DFT results

Ca2ZnMoO6 (P21/c), conduction electrons | HSE06 with spin–orbit coupling | Seebeck coefficient at 600 K (doping 1e+18 per cm³) -770 μV/K | Seebeck coefficient at 600 K (doping 1e+19 per cm³) -572 μV/K | Seebeck coefficient at 600 K (doping 1e+20 per cm³) -375 μV/K | Seebeck coefficient at 600 K (doping 1e+21 per cm³) -192 μV/K
As4Te5 (P21/m) | PBEsol+D3 | computed band gap 0.72 eV
Y2IrGa3 (P63/mmc) | DFT (r2SCAN) | density of states within about 0.4 eV of the Fermi level 0.428 states/eV per atom
stack with a mixed oxide of strontium (75%) and barium (25%) between amorphous SiO2 and amorphous HfO2 | DFT (r2SCAN) (remark: a learned potential made the glass) | threshold shift -1.08 V | added thickness 2.67 Å | energy per cation from its crystalline oxide -1.17 eV
MgRh2Si (Fm-3m) | DFT (r2SCAN) | absorption of a small sphere in water (400 to 700 nm) 17 μm²/μm³ | absorption of a small sphere in water (700 to 1350 nm) 6.9 μm²/μm³
La2NiPt4Ga3 (P-4m2) | DFT (r2SCAN) | permittivity at 633 nm (ε1) -7.7 | permittivity at 633 nm (ε2) 15
epsilon-Bi2O3, C atom occupying an O lattice site (C_O), site 8e at 0.13 0.06 0.83 | r2SCAN with HSE06 band edges (remark: further charges may be stable) | emission width at 300 K (hole capture at charge -2) 0.47 eV
YAlIrO6 (P-31c) | DFT (r2SCAN) | rms displacement along one axis at 0 K (Y) 0.037 Å | rms displacement along one axis at 0 K (Al) 0.044 Å | rms displacement along one axis at 0 K (Ir) 0.026 Å | rms displacement along one axis at 0 K (O) 0.053 Å
Ti2Ga3Al (I-4m2), (116) facet, slab: large | DFT (r2SCAN) | adsorption energy of F by r2SCAN -1.774 eV
FeNi5Te6 (R-3) | DFT (PBEsol) | net magnetic moment 0.05 μB per atom
K2UNpS4 (P2/m) | r2SCAN+rVV10 | sizes of spin moments (with spin-orbit coupling, U) 2.37 μB | sizes of spin moments (with spin-orbit coupling, Np) 3.54 μB
Ca2Pd2In (C2/c) | DFT (r2SCAN) | rms displacement along one axis at 298 K (Ca) 0.109 Å | rms displacement along one axis at 298 K (Pd) 0.104 Å | rms displacement along one axis at 298 K (In) 0.099 Å
RbIBr2 (R-3m) | hybrid DFT (HSE06) | bulk modulus 8 GPa
Cd4BeTe5 (I-4) | an optimally tuned hybrid with spin-orbit coupling | computed band gap 2.03 eV
Hf3NbCN2 (Imm2) | PET-OMAD-S (machine-learned potential) | shear modulus (Hill average) 124.3 GPa | Young's modulus (Hill average) 312.5 GPa | Poisson's ratio (Hill average) 0.257 | longitudinal speed of sound in a polycrystal 5.562 km/s | transverse speed of sound in a polycrystal 3.181 km/s | elastic Debye temperature 448.6 K
LiAgAl2 (P4/mmm) | PET-OMat-S (machine-learned potential) | volume 15.9 Å³ per atom
La4YSn3 (I4/mcm) | DFT (r2SCAN) | net magnetic moment 0.21 μB per atom
Fe2Rh3Pt3 (Pmmm) | DFT (r2SCAN) | states at the Fermi level per eV per atom of its element (Fe 3d) 0.26 | states at the Fermi level per eV per atom of its element (Rh 4d) 0.72 | states at the Fermi level per eV per atom of its element (Pt 5d) 0.44
Mg2PdZn5 (I4/mmm) | DFT (r2SCAN) | electrons per atom (filled shells, Pd 4d) 9.6 | band centre from the Fermi level (filled shells, Pd 4d) -3.49 eV | electrons per atom (filled shells, Zn 3d) 10 | band centre from the Fermi level (filled shells, Zn 3d) -7.81 eV
WO3(001)/Cu3VSe4(100) interface | r2SCAN+rVV10 | shortest distance across 2.01 Å
CaLa5S8 (I-4) | DFT (r2SCAN) | elastic constant (C11) 128 GPa | elastic constant (C12) 35.3 GPa | elastic constant (C13) 47.9 GPa | elastic constant (C33) 128 GPa | elastic constant (C44) 30.8 GPa | elastic constant (C66) 26.1 GPa
CsEr2Cu3Se5 (Cmcm) | DFT (r2SCAN) | volume 23.4 Å³ per atom [expt.: volume = 23.57 Å³/atom (diffraction)]
Sr2AgAuAs2 (P-6m2) | r2SCAN+rVV10 | states at the Fermi level 0.019 per eV per atom
Ag4Bi2O5 (Pnna) | r2SCAN shifted to the HSE06 gap | onset of direct absorption at 1 per μm 2.97 eV | computed onset above band gap 0.13 eV | onset of direct absorption at 10 per μm 3.50 eV | direct absorption at 589 nm 0.00 per μm | efficiency of an ideal solar cell 0.5 μm thick by direct absorption 4.6 %
La14ScAl (P4/mmm) | DFT (r2SCAN) | bulk modulus 27 GPa
stannite CuZn2GaSe4 (I-42m) | DFT (r2SCAN) | formation energy -0.71 eV per atom
beta-Mn2V2O7 | r2SCAN+U | highest mode slope -1.9 cm-1/GPa | highest mode Gruneisen parameter -0.20 | bulk modulus 94 GPa
Mo7Tc (Im-3m), spin-orbit: if heavy | phonons alone in r2SCAN, at 300 K | phonon-limited resistivity at 300 K 14.19 μΩ cm | mean free path of electrons at 300 K in r2SCAN, with any correction for spin-orbit coupling 6.9 nm
Zn9GaAl2 (P4/mmm) | DFT (r2SCAN) | states at the Fermi level per eV per atom of its element (Zn 3d) 0.011 | states at the Fermi level per eV per atom of its element (Ga 4s) 0.078 | states at the Fermi level per eV per atom of its element (Ga 4p) 0.38 | states at the Fermi level per eV per atom of its element (Al 3p) 0.38
a-(HfO2)0.77(TiO2)0.13(SiO2)0.1 | r2SCAN+rVV10 (remark: a learned potential made the glass; this method failed its lab check; its conductivities tend to be low) | Allen-Feldman thermal conductivity at 300 K 0.791 W/(m K) | thermal diffusivity at 300 K 0.319 mm²/s
Mg2SnSiAs4 (I-4) | r2SCAN+rVV10 | formation energy -0.40 eV per atom
Ba2Sr3GaAl5 (P-6m2) | DFT (r2SCAN) | states at the Fermi level per eV per atom of its element (Ba 5d) 0.52 | states at the Fermi level per eV per atom of its element (Sr 4d) 0.51 | states at the Fermi level per eV per atom of its element (Ga 4s) 0.010 | states at the Fermi level per eV per atom of its element (Ga 4p) 2.01 | states at the Fermi level per eV per atom of its element (Al 3p) 0.36